| compound | symmetry | system | theory | remark | result | lab value |
|---|---|---|---|---|---|---|
| Mg$_{2}$Nb$_{2}$O$_{7}$ | #12 | valence-band holes | r²SCAN + spin-orbit coupling | - | 900 K Seebeck coefficient when doped to 1e+18 carriers per cubic centimeter 766 μV K⁻¹; 900 K Seebeck coefficient when doped to 1e+19 carriers per cubic centimeter 568 μV K⁻¹; 900 K Seebeck coefficient when doped to 1e+20 carriers per cubic centimeter 372 μV K⁻¹; 900 K Seebeck coefficient when doped to 1e+21 carriers per cubic centimeter 186 μV K⁻¹ | - |
| tetragonal NbAs (103) deposited on hexagonal BaAgP (11$\bar{2}$0) | - | - | r²SCAN+rVV10 with HSE06 band edges | this method failed a lab check: a barrier's change between two metals on one substrate | Schottky barrier Φ$_{n}$ 0.238 eV; Schottky barrier Φ$_{p}$ 0.497 eV | - |
| Pnma SrH2(001) on P63/mmc MoSe2(0001) | - | - | r²SCAN+rVV10 | - | ideal work of separation 0.345 J m⁻²; shortest nearest-neighbour distance across the interface 2.97 angstrom; interfacial dipole energy -0.225 eV | - |
| Li2MoO3 | C2/m | - | r²SCAN+U | - | maximum integrated spin magnetization within an atomic sphere 1.01 μB | - |
| BaMg$_{2}$NiZn | #123 | - | r2SCAN | - | real part of the dielectric function at 633 nm 8.5; absorptive part ε$_{2}$ of the complex permittivity for 633 nm light 17 | - |
| SrZnS$_{2}$ | #62 | - | r2SCAN | - | V/N 22.8 Å3/atom | - |
| Ni$_{5}$Ir$_{2}$Ga | #69 | - | r2SCAN | - | nearest-neighbour Ni–Ir distance 2.50 angstrom; Ni–Ni nearest-neighbor distance 2.53 angstrom; nearest-neighbour Ni–Ga distance 2.56 angstrom | - |
| Rb$_{2}$SrU$_{2}$O$_{7}$ | #139 | - | r²SCAN+U shifted to the HSE06 gap | - | refractive index perpendicular to the c axis at 589 nm 1.91; c-axis refractive index at 589 nm 1.98 | - |
| beta-Nb$_{2}$C | - | - | r2SCAN | - | ΔH$_{f}$ -0.57 eV atom⁻¹ | Nb2C (phase not stated): formation enthalpy -45.4 kcal/mol (298 K) |
| gittinsite (CaZrSi$_{2}$O$_{7}$) | - | - | r²SCAN+D3(BJ) | - | ΔH$_{f}$ -3.38 eV atom⁻¹ | - |
| cubic InSb (100) deposited on cubic SrTe (100) | - | - | r²SCAN+rVV10 with HSE06 band edges | - | VBO (InSb − SrTe) 1.26 eV; CBO (InSb − SrTe) -0.851 eV | - |
| β-Ga$_{2}$O$_{3}$ | #12 | complex formed by O-site F and Ga-site Ge | HSE06 | - | pair binding energy (Fermi level at the host's own trapped hole's level, positive means attraction) -0.86 eV; pair binding energy (E$_{F}$ = E$_{v}$ + E$_{g}$/2, positive means attraction) -0.86 eV; pair binding energy (n-type limit, E$_{F}$ = E$_{c}$, positive means attraction) 0.14 eV; pair binding energy (neutral defects, positive means attraction) 0.14 eV | - |
| Bi$_{2}$Ge$_{3}$O$_{9}$ | #176 | valence-band holes | r²SCAN + spin-orbit coupling | - | 300 K Seebeck coefficient when doped to 1e+18 carriers per cubic centimeter 558 μV K⁻¹; 300 K Seebeck coefficient when doped to 1e+19 carriers per cubic centimeter 361 μV K⁻¹; 300 K Seebeck coefficient when doped to 1e+20 carriers per cubic centimeter 177 μV K⁻¹; 300 K Seebeck coefficient when doped to 1e+21 carriers per cubic centimeter 50 μV K⁻¹ | - |
| La2Ni4GeSi3 | P-4m2 | - | r2SCAN | - | calculated energy gap 0.00 eV | - |
| AuCl$_{3}$ | #14 | - | r²SCANh | - | calculated energy gap 2.28 eV | - |
| GaAl5N6 | Amm2 | neutral Ga vacancy, 48-atom cell, from the pure elements | r2SCAN | - | defect formation enthalpy ΔH$_{f}$ 6.10 eV | - |
| Ba(PF$_{6}$)F | #2 | F-site O, Wyckoff 2i, at 0.4 0.69 0.25 in direct coordinates | DD-RSH-CAM | - | ε(+1/0) − E$_{v}$ 3.85 eV; E$_{c}$ − ε(+1/0) 8.95 eV; ε(0/-1) − E$_{v}$ 6.03 eV; E$_{c}$ − ε(0/-1) 6.77 eV | - |
| Mn$_{5}$Co$_{3}$ | #65 | - | r2SCAN | - | spectral position of the reflectivity minimum 540 nm; reflectance at the dip minimum 51 % | - |
| monoclinic AgCNS | - | +2.25% [100]/[010] shear strain | r2SCAN | - | reciprocal of the direction-averaged inverse hole effective mass 1.367 m_e; strain energy 0.415 meV/atom; shear component of the stress tensor 0.338 GPa | - |
| TiGe$_{2}$O$_{6}$ | #15 | O-site Cl, 8f position, fractional coordinates 0.13, 0.52, 0.44, synthesis conditions most favouring the defect | r²SCAN with HSE06 band edges | further charges may be stable | defect formation energy ΔH$_{D}$,q (q = +1, E$_{F}$ = E$_{V}$) -2.33 eV | - |
| Zr$_{2}$SnC MAX phase | - | - | LAK | - | isotropic shear modulus 85.8 GPa; polycrystalline elastic modulus E 211 GPa; Poisson's ratio (polycrystalline average) 0.229; elastic tensor component C$_{11}$ 233 GPa; elastic tensor component C$_{12}$ 70.4 GPa; elastic tensor component C$_{13}$ 78.7 GPa | Young's modulus 178 GPa |
| Na$_{2}$MnTe$_{2}$ | #72 | - | r²SCAN+rVV10 | - | average on-site harmonic force constant for sodium 24 N/m; average on-site harmonic force constant for manganese 99 N/m; average on-site harmonic force constant for tellurium 77 N/m | - |
| ScTiNO2 | I212121 | - | MACE-MPA-0 (machine-learned potential) | - | lowest Γ-point phonon frequency excluding acoustic modes (imaginary reported as negative) -168.3 cm⁻¹ | - |
| hexagonal Pt$_{2}$Si | - | (11$\bar{2}$1) surface | r2SCAN | - | γ$_{surf}$ 1.44 J m⁻² | - |
| V$_{2}$Cr$_{4}$C$_{3}$P$_{3}$ | #15 | - | r2SCAN | - | 3d-projected local density of states at the Fermi level per eV per vanadium atom 0.89; 3d-projected local density of states at the Fermi level per eV per chromium atom 0.81; 2p-projected local density of states at the Fermi level per eV per carbon atom 0.096; 3p-projected local density of states at the Fermi level per eV per phosphorus atom 0.15 | - |
| Bi$_{2}$WO$_{6}$ | #29 | - | r2SCAN | - | nearest-neighbour W–O distance 1.79 angstrom; nearest-neighbour Bi–O distance 2.18 angstrom | - |
| Bi$_{14}$O$_{20}$(SO$_{4}$) | #8 | - | HSE06, of the electrons alone, at long wavelengths | - | birefringence δ 0.016; refractive index 2.128 | - |
| NbCo$_{2}$Cu | #225 | (110) surface, 6.1-Å-thick slab | r2SCAN | - | average DOS within approximately ±0.2 eV of the Fermi level 0.929 states/eV per atom | - |
| plumboselite (Pb$_{3}$O$_{2}$(SeO$_{3}$)) | - | n-type carriers | r²SCAN + spin-orbit coupling | - | maximum power factor per unit relaxation time (PF/τ) for Seebeck magnitudes ≥ 100 μV/K at room temperature 6.8 ×10¹⁰ W/(m K² s) | - |
| RbICl$_{4}$ | #140 | - | HSE06 | - | calculated direct band gap 3.51 eV; calculated band gap with SOC 3.37 eV; calculated spin-orbit-corrected direct band-gap energy 3.41 eV | - |
| Ni$_{3}$Pd$_{2}$Pt$_{6}$ | #2 | - | HSE06 | - | calculated energy gap 0.00 eV | - |
| Sr$_{2}$Rh$_{4}$AuSn$_{3}$ | #115 | - | r2SCAN | - | interband imaginary permittivity ε″ at 0.5 eV 78; interband imaginary permittivity ε″ at 0.75 eV 46; interband imaginary permittivity ε″ at 1 eV 36; interband imaginary permittivity ε″ at 1.25 eV 27; interband imaginary permittivity ε″ at 1.5 eV 22; interband imaginary permittivity ε″ at 2 eV 15 | - |